Within LDA, Cs4Cu2PBi (#38) is found to have an atomic volume of 33.3 Å³ per atom.

F on O's site in sillimanite (Al2SiO5) (Pnma) (site 4c at 0.0 0.25 0.52, in the growth that favours it most) was studied in r2SCAN with HSE06 band edges, where its formation energy with the Fermi level at midgap equals 0.76 eV.

Within HSE06, ZnCr2VO6 (#1) is found to have a clamped-ion dielectric permittivity ε(∞) of 5.35, an index of refraction of 2.31, a birefringence of 0.110, a below-gap reflectance of 0.157 and an electronic polarisability of 14.0 Å³ per formula unit.

Within HSE06, MnFe2Ge3 (#65) is found to have a density of states within about 0.2 eV of the Fermi energy of 0.304 states/eV per atom, a near-EF spin polarization of 0.96 % and a largest on-site spin moment of 3.698 μ_B.

Within r2SCAN and HSE06, BaAgPdF6 (#1) is found to have a peak electromechanical coupling k² of the shear thickness mode of 2.5 %, a highest e31,f under substrate clamping of 0.42 C/m2 and a largest energy harvesting figure of merit e31,f²/ε of 1.7 GPa.

CePu2O4 (#227) was studied in r2SCAN+U, where its average Bader charge of Ce equals 1.84 e, its average Bader charge of Pu equals 1.91 e and its average Bader charge of O equals -1.42 e.

Within r²SCAN, LaCuAlSi2 (#119) is found to have a reflectance dip wavelength of 520 nm and a R_min at the reflectivity dip of 47 %.

In3Al3SeSTe4 (Cm) was studied in OFR2 (remark: doubtful: it includes the strain energy of another functional's geometry), where its mixing enthalpy with respect to Cm In3Al3S2Te4 and Cm In3Al3Se2Te4 equals 0.366 meV per atom.

Substitutional carbon on the arsenic site in MgHgSn2As4 (#82) was studied in HSE06, where its ε(0/-) − Ev equals 0.01 eV and its Ec − ε(0/-) equals 0.44 eV.

Hf2LiIn (P4/mmm) was studied in rSCAN, where its computed energy band gap equals 0.00 eV.

Nb5Mo4Ni (P4/mmm) was studied in r²SCAN, where its ρ × λ (worst axis) equals 17.7 ×10⁻¹⁶ Ω m².

Ca3Ir2Zn9 (#71) was studied in r²SCAN, where its bulk modulus B0 equals 74 GPa.

cubic Laves phase LaIr2 was studied in r²SCAN, where its atomic volume equals 19.0 Å³ per atom. When it is measured, the volume is 18.92 Å³/atom (diffraction).

Li2MgHgN2 (#160) was studied in PET-OMat-S (machine-learned potential) (remark: without LO-TO splitting), where its highest-frequency Γ mode without LO–TO splitting equals 518 cm-1.

Within r2SCAN+rVV10, trigonal CaMg2As2(0001) on a tetragonal Bi2O2Se(103) substrate is found to have a W_sep of 1.08 J/m² and a shortest interatomic distance across the interface of 1.96 Å.

CsReBr4 (Pbca) was studied in r2SCAN+rVV10, where its dE_g/dP equals -71.2 meV/GPa, its computed ∂Eg/∂(ln V) equals 0.82 eV, its computed hydrostatic deformation potential of the lowest direct gap (dE/d ln V) equals 0.71 eV, its d ln M/d ln V equals 0.17 and its B equals 11.5 GPa.